DFT results

With DFT (r2SCAN), we obtain for TaNb3C4 [Cmmm] an energy above the convex hull of 12 meV/atom, a cohesive energy of 7.87 eV atom⁻¹, a density of states at the Fermi level of 0.33 per eV per atom, a band-structure Sommerfeld coefficient γ_band of 6.24 mJ/(mol K²), a volumetric mass density of 9.39 g cm⁻³ and an E_form (SOC) of -0.650 eV atom⁻¹. Calculations on Co4Ta5P4 [#87] with DFT (r2SCAN) yield an energy above the convex hull of 18 meV/atom, a cohesive energy of 6.30 eV atom⁻¹, a density of states at the Fermi level of 0.53 per eV per atom, a band-structure Sommerfeld coefficient γ_band of 16.4 mJ/(mol K²), a volumetric mass density of 12.37 g cm⁻³ and an E_form (SOC) of -0.748 eV atom⁻¹. With PBEsol+DMFT, we obtain for orthorhombic RhGe a γ of 2.456 mJ/(mol K²). Experimentally, it has a Sommerfeld coefficient of 3.54 mJ/(mol K²) (below 6 K, from the heat capacity, on a polycrystal). Calculations on InAuCuPd [#216] with DFT (r2SCAN) yield an energy above the convex hull of 53 meV/atom, a cohesive energy of 3.72 eV atom⁻¹, a density of states at the Fermi level of 0.32 per eV per atom, a band-structure Sommerfeld coefficient γ_band of 3.00 mJ/(mol K²), a volumetric mass density of 12.44 g cm⁻³ and an E_form (SOC) of -0.267 eV atom⁻¹.